DFT results

1. VAl8 [I4/mmm]: r2SCAN net magnetization 0.00 Bohr magnetons per atom
2. K2Zr(AsO4)2 [P-3]: r2SCAN mean Bader effective charge Q$_{B}$ of K 0.89 e, mean Bader effective charge Q$_{B}$ of Zr 2.79 e, mean Bader effective charge Q$_{B}$ of As 2.84 e, mean Bader effective charge Q$_{B}$ of O -1.28 e
3. rhombohedral intermetallic Mg$_{2}$RhAl$_{3}$ [R$\bar{3}$m]: r2SCAN elastic shear modulus 68.1 GPa, Young's modulus 167 GPa, Poisson's ratio σ 0.22, density ρ 3.87 g cm⁻³, K 100 GPa, universal anisotropy index A^U 0.37
4. tetragonal intermetallic YAgIn$_{5}$ [P4/mmm]: r2SCAN calculated energy band gap 0.00 eV
5. rhombohedral intermetallic Ni$_{3}$InSn [R$\bar{3}$m], (01$\bar{1}$2)-oriented surface, non-spin-polarized: r2SCAN specific surface energy 1.30 J m-2
6. monoclinic intermetallic Cu$_{7}$Ag [C2/m]: r2SCAN C$_{abs}$/V of a small sphere in water (400–700 nm) 28 μm²/μm³, C$_{abs}$/V of a small sphere in water (700–1350 nm) 1.1 μm²/μm³
7. Ca2BiIrO6 [P21/c]: r2SCAN average QTAIM atomic volume of Ca 11.8 Å3, average QTAIM atomic volume of Bi 16.9 Å3, average QTAIM atomic volume of Ir 11.6 Å3, average QTAIM atomic volume of O 13.3 Å3
8. cubic scandium phosphide Sc$_{4}$P$_{3}$ [I$\bar{4}$3d]: r2SCAN unscreened plasma frequency 2.64 eV, rms electron group velocity at E$_{F}$ 2.24 ×10⁵ m/s, ρ$_{0λ}$ product 16.8 ×10⁻¹⁶ Ω m²
9. trigonal RbMnAsCl$_{6}$ [P312]: HSE06 largest sphere-integrated Mn moment magnitude 4.50 Bohr magnetons
10. cubic uranium cobalt antimonide U$_{3}$Co$_{3}$Sb$_{4}$ [I$\bar{4}$3d]: r2SCAN density of states at the Fermi energy 0.37 per eV per atom
11. tetragonal zirconium iron phosphide ZrFeP [P4/nmm]: r2SCAN elastic stiffness constant C$_{11}$ 272 GPa, elastic stiffness constant C$_{12}$ 161 GPa, elastic stiffness constant C$_{13}$ 94.0 GPa, elastic stiffness constant C$_{33}$ 266 GPa, elastic stiffness constant C$_{44}$ 98.6 GPa, elastic stiffness constant C$_{66}$ 165 GPa
12. tetragonal intermetallic Ti$_{3}$WZn$_{2}$ [P4/mmm]: r2SCAN density of states within about 0.2 eV of the Fermi energy 0.749 states/eV per atom, isotropically averaged Drude plasma energy 3.445 eV, ħω_p,ab 3.967 eV, bare c-axis plasma frequency ω$_{p}$,c 2.036 eV, direction-averaged resistivity scaling figure of merit (ρ$_{0λ}$) 14.02 10⁻¹⁶ Ω m², basal-plane ρλ 10.70 10⁻¹⁶ Ω m²
13. orthorhombic ordered Cd$_{0.5}$Zn$_{0.5}$O [Pna2$_{1}$], 300 K: r2SCAN 50% quantile of the κ$_{L}$-weighted phonon frequency distribution for a 100 nm grain size 69 1/cm, 90% quantile of the κ$_{L}$-weighted phonon frequency distribution for a 100 nm grain size 166 1/cm
14. orthorhombic intermetallic LaGa$_{4}$Al [Cmcm]: r2SCAN Al quadrupolar coupling constant C$_{Q}$ (absolute value) 2.77 MHz, highest pure quadrupole resonance frequency of aluminum 0.806 MHz
15. AlB2-type CrB2 [P6/mmm]: r2SCAN α$_{a}$ (300 K) 4.7 ppm/K, α$_{b}$ (300 K) 4.7 ppm/K, linear thermal expansion coefficient along the c axis at 300 K 10.7 ppm/K [observed: linear thermal expansion coefficient 9.66 10⁻⁶/K (in the basal plane, 300 to 1073 K, push-rod dilatometry), linear thermal expansion coefficient 8.81 10⁻⁶/K (along c, 300 to 1073 K, push-rod dilatometry)]
16. tetragonal ordered CdSe$_{0.5}$Te$_{0.5}$ [I$\bar{4}$2d]: HSE06 calculated min. direct gap 1.421 eV